Computed values

With r2SCAN, we obtain for Fe₂OsO₆ in P3̄1m a largest site-resolved magnetic moment of 3.72 μB, a magnetisation μ_0M of 1.03 T, a Fermi-level spin polarization magnitude of 84 % and a lowest energy among non-FM spin configurations, referenced to FM of 100.5 meV per magnetic atom.

Calculations on β-ZrNCl with HSE06 yield a computed band gap E_g of 2.74 eV. In experiments on it, the band gap is 3.0 eV.

Calculations on zinc blende CdSe in F4̄3m with PW91 yield a mean atomic volume of 29.5 Å^3/atom. Experiment gives CdSe (P63mc) a volume of 28.05 Å³/atom (diffraction).

Calculations on BiIBr₂ in C2/m with r2SCAN+D4 yield a mean atomic volume of 38.7 Å^3/atom.

With PBE, we obtain for Gd2Be2O4Te in C222 a magnetization M of 0.00 μB/atom.

Calculations on TiSiO₄ in F4̄3m with rigid-ion Morse (force field) yield a bulk modulus B of 108 GPa.

With r2SCAN+rVV10, we obtain for CdI2-type MnI₂ a largest site-resolved magnetic moment of 4.54 μB, a magnetisation μ_0M of 0.00 T and a lowest energy among non-FM spin configurations, referenced to FM of -4 meV per magnetic atom. As measured, it has an ordered moment of 4.6 μB (trigonal, for Mn, 1.3 K).

Calculations on the (11-20) surface of Ta2C in R-3m (7.7 Å film) with r2SCAN+SOC yield a computed band gap E_g of 0.00 eV. As measured, bulk Ta2C (hexagonal L'3 type, P63/mmc) has a band gap of 0 eV (a metal, no gap).

Calculations on BaNbO2N in Pmc21 with PBEsol yield a heat of formation of -2.38 eV atom⁻¹.

Calculations on Al2BP3 in I-4m2 (+1% uniaxial strain along [100]) with LDA yield an orientationally averaged effective hole mass (harmonic average) of 0.336 m_0.

With optB88-vdW, we obtain for rock-salt TaC in Fm-3m a mean atomic volume of 11.1 Å^3/atom. As measured, it has a volume of 11.04 Å³/atom (diffraction).

With AM05, we obtain for the (110) surface plane of zinc blende SiGe in F4̄3m (13.7 Å slab, dangling bonds saturated with H) a surface IP of 4.31 eV.

Calculations on vacancy-ordered double perovskite Cs2PtCl6 in Fm-3m with PBEsol yield a min. optical phonon freq. at Γ (imag. as negative) of 49.17 cm⁻¹, an orientation-averaged phonon thermal conductivity at room temperature of 0.487 W/(m K) and a mean phonon thermal conductivity κ_ph at room temperature, excluding phonon-isotope scattering of 0.483 W/(m K).

Calculations on Mn₂(OH)₃Br in P1 with PBE yield a ρ_calc of 2.94 g/cc, an energy relative to the most stable decomposition products of 100 meV per atom and a cohesive energy (E_coh) of 3.84 eV atom⁻¹.

Calculations on wurtzite ZnS (+2.25% (0001) biaxial strain) with LDA yield a min. optical phonon freq. at Γ (imag. as negative) of 68.50 cm⁻¹.

Calculations on HgO in P6₃/mmc with r2SCAN+rVV10 yield a magnetization M of 0.00 μB/atom.